Computed values

1. Hf$_{2}$ZrTaTi$_{8}$ [#12]: DFT (PBEsol) longitudinal acoustic velocity (polycrystalline average) 4.897 km s⁻¹, transverse elastic wave velocity in the polycrystal 2.480 km s⁻¹, Debye characteristic temperature from elastic data 315.6 K
2. Ti2FeSn3 [Cmmm]: r2SCAN meta-GGA (remark: not the ground state; doubtful) longitudinal acoustic velocity (polycrystalline average) 4.644 km s⁻¹, transverse elastic wave velocity in the polycrystal 2.571 km s⁻¹, Debye characteristic temperature from elastic data 307.2 K
3. PtCo$_{5}$Al$_{6}$ [#65]: DFT (PBEsol) longitudinal acoustic velocity (polycrystalline average) 6.194 km s⁻¹, transverse elastic wave velocity in the polycrystal 3.156 km s⁻¹, Debye characteristic temperature from elastic data 462.4 K
4. Nb$_{2}$V$_{3}$W$_{3}$ [#65]: DFT (PBEsol) longitudinal acoustic velocity (polycrystalline average) 5.048 km s⁻¹, transverse elastic wave velocity in the polycrystal 2.179 km s⁻¹, Debye characteristic temperature from elastic data 296.3 K
5. TaRu$_{3}$B [#221]: SevenNet-0 (machine-learned potential) longitudinal acoustic velocity (polycrystalline average) 5.380 km s⁻¹, transverse elastic wave velocity in the polycrystal 2.393 km s⁻¹, Debye characteristic temperature from elastic data 337.3 K
6. CuSn$_{2}$ [#225]: PET-MAD-S 1.6 (machine-learned potential) longitudinal acoustic velocity (polycrystalline average) 3.269 km s⁻¹, transverse elastic wave velocity in the polycrystal 0.973 km s⁻¹, Debye characteristic temperature from elastic data 117.0 K
7. MnRuIrGe [F-43m]: PET-OMat-S (machine-learned potential) longitudinal acoustic velocity (polycrystalline average) 5.226 km s⁻¹, transverse elastic wave velocity in the polycrystal 2.721 km s⁻¹, Debye characteristic temperature from elastic data 376.9 K
8. C11b NbSi$_{2}$ [#139]: DFT (PBEsol) longitudinal acoustic velocity (polycrystalline average) 8.016 km s⁻¹, transverse elastic wave velocity in the polycrystal 4.923 km s⁻¹, Debye characteristic temperature from elastic data 663.6 K [experiment: NbSi2 (P6222): Debye temperature = 579 K (calorimetric, low-temperature specific heat)]